{"compound": "orthorhombic potassium triniobate", "space_group": "Cmcm", "method": "BLYP", "lattice constant a [Å]": 3.838, "lattice constant b [Å]": 21.931, "lattice constant c [Å]": 9.191, "measured": "a = 3.799, b = 21.16, c = 8.903 Å (diffraction, on the paper's own axes)"}
{"compound": "orthorhombic barium cuprate", "space_group": "Cmcm", "method": "r2SCAN and HSE06", "electronic permittivity": 4.06, "ionic permittivity": 18.5, "refractive index": 2.01, "birefringence": 0.223, "reflectance below the gap": 0.113, "electronic polarisability [Å³ per formula unit]": 7.81}
{"compound": "Cs2PbZnO4", "space_group": "I-4", "method": "r2SCAN", "density [g/cm³]": 6.19, "energy above competing phases [meV/atom]": 48, "cohesive energy [eV/atom]": 3.50}
{"compound": "orthorhombic MgCoAl3", "space_group": "Pnma", "method": "r2SCAN", "plasma frequency [eV]": 3.92, "rms Fermi velocity [×10⁵ m/s]": 4.02, "resistivity times mean free path [×10⁻¹⁶ Ω m²]": 13.8, "lowest plasma frequency [eV]": 3.40, "highest plasma frequency [eV]": 4.77, "resistivity times mean free path along best axis [×10⁻¹⁶ Ω m²]": 9.73}
{"compound": "monoclinic Cu2MoO4(SeO3)", "space_group": "P21/c", "method": "r2SCAN+rVV10", "exfoliation energy [meV/Å²]": 47.5, "exfoliation energy [meV/atom]": 81, "layer ionisation energy [eV]": 7.74, "layer electron affinity [eV]": 6.21}
{"compound": "orthorhombic Li2GeBr4", "space_group": "Fdd2", "method": "r2SCAN+rVV10", "field gradient Vzz (Li) [×10²¹ V/m²]": 0.037, "field gradient's asymmetry (Li)": 0.16, "quadrupole coupling size (Li) [MHz]": 0.035, "highest NQR line (Li) [MHz]": 0.018, "field gradient Vzz (Ge) [×10²¹ V/m²]": 0.53, "field gradient's asymmetry (Ge)": 0.72}
{"compound": "monoclinic PbZrGeO5", "space_group": "C2/c", "method": "r2SCAN shifted to the HSE06 gap", "onset of direct absorption at 1 per μm [eV]": 4.67, "computed onset above band gap [eV]": 0.35, "onset of direct absorption at 10 per μm [eV]": 5.25, "direct absorption at 589 nm [per μm]": 0.00, "efficiency of an ideal solar cell 0.5 μm thick by direct absorption [%]": 0.0}
{"compound": "(111) Heusler Ni2ZrGa surface", "space_group": "Fm-3m", "system": "outermost layer Zr, subsurface Ni and, on the other side, outermost layer Ni, subsurface Ga", "method": "r2SCAN", "mean surface energy [J/m²]": 1.96, "mean tensile surface stress averaged over directions [N/m]": 5.2}
{"compound": "NdGa3(BO3)4", "space_group": "R3", "method": "r2SCAN+rVV10", "shear modulus [GPa]": 68.5, "Young's modulus [GPa]": 182}
{"compound": "monoclinic YC7", "space_group": "C2/m", "method": "r2SCAN+D4", "density [g/cm³]": 3.53, "energy above competing phases [meV/atom]": 62, "states at Fermi level [per eV per atom]": 0.19}
{"compound": "triclinic GaZr2TaO8", "space_group": "P-1", "method": "r2SCAN", "density [g/cm³]": 7.09, "energy above competing phases [meV/atom]": 65, "cohesive energy [eV/atom]": 6.89}
{"compound": "BaNiCuSi", "space_group": "P-6m2", "method": "r2SCAN", "unscreened plasma energy of free electrons [eV]": 4.69, "least unscreened plasma energy over polarisations [eV]": 1.64, "lowest plasmon [eV]": 11.09, "plasmonic quality −ε1/ε2 at 633 nm": 0.28, "sunlight absorbed by an opaque piece [%]": 44, "daylight through a 10 nm film [%]": 44}
{"compound": "Ca5InSn4", "space_group": "P4/mmm", "method": "r2SCAN", "unscreened plasma energy of free electrons [eV]": 5.31, "least unscreened plasma energy over polarisations [eV]": 1.92, "lowest plasmon [eV]": 12.10, "plasmonic quality −ε1/ε2 at 633 nm": 0.97, "sunlight absorbed by an opaque piece [%]": 36, "daylight through a 10 nm film [%]": 48}
{"compound": "(100) sillenite-type bismuth silicon oxide surface", "system": "outermost layer 2 O, subsurface 4 Bi, from the bulk band edges", "method": "r2SCAN", "surface ionization energy [eV]": 5.55}
{"compound": "monoclinic Cu3GeO2(PO4)2", "space_group": "P21/m", "system": "calculated at 300 K", "method": "r2SCAN", "isochoric heat capacity [MJ/(m³ K)]": 2.52}
{"compound": "rhombohedral CsRb2TlAt4", "space_group": "R-3m", "method": "HSE06", "computed least direct gap [eV]": 3.50}
{"compound": "hexagonal Zr2CAs", "space_group": "P63/mmc", "method": "r2SCAN", "colour CIELAB (L*)": 70, "colour CIELAB (a*)": 2, "colour CIELAB (b*)": -1, "colour CIELAB (C*)": 2}
{"compound": "CrCo6Ga5", "space_group": "Cmmm", "method": "r2SCAN", "formation energy [eV per atom]": -0.14}
{"compound": "(110) orthorhombic MgMo2O5 surface", "space_group": "Cmcm", "system": "outermost layer 2 O, subsurface O, from the bulk band edges", "method": "r2SCAN+U", "surface ionization energy [eV]": 4.91}
{"compound": "stannite-type Cu2HgGeS4", "system": "Li dopant on a Hg site, growth conditions most conducive to defect formation", "method": "r2SCAN with HSE06 band edges", "formation energy with Fermi level at valence band top (charge 0) [eV]": 0.70, "formation energy with Fermi level at valence band top (charge -1) [eV]": 0.74}
{"compound": "orthorhombic In2GaP2As", "space_group": "Immm", "system": "pressurized to 20 GPa", "method": "r2SCAN", "reflectance at 589 nm [%]": 36.76, "refractive index at 589 nm": 3.885, "refractive index at 193 nm": 1.093, "extinction coefficient at 193 nm": 2.250}
{"compound": "Au6Ga2Al", "space_group": "C2/m", "method": "r2SCAN", "quadrupole coupling size (Al) [MHz]": 4.01, "highest NQR line (Al) [MHz]": 1.13}
{"compound": "amorphous lanthanum silicon oxide (Si/(La+Si) = 0.38)", "method": "r2SCAN+rVV10", "remark": "a learned potential made the glass", "density [g/cm³]": 5.142, "Young's modulus [GPa]": 77.047, "mean coordination of the cations": 5.932, "mean bond length [Å]": 2.289, "formation energy [eV/atom]": -3.522}
{"compound": "gamma-magnesium orthogermanate", "method": "r2SCAN", "volume [Å³ per atom]": 10.0, "measured": "volume = 10.01 Å³/atom (diffraction)"}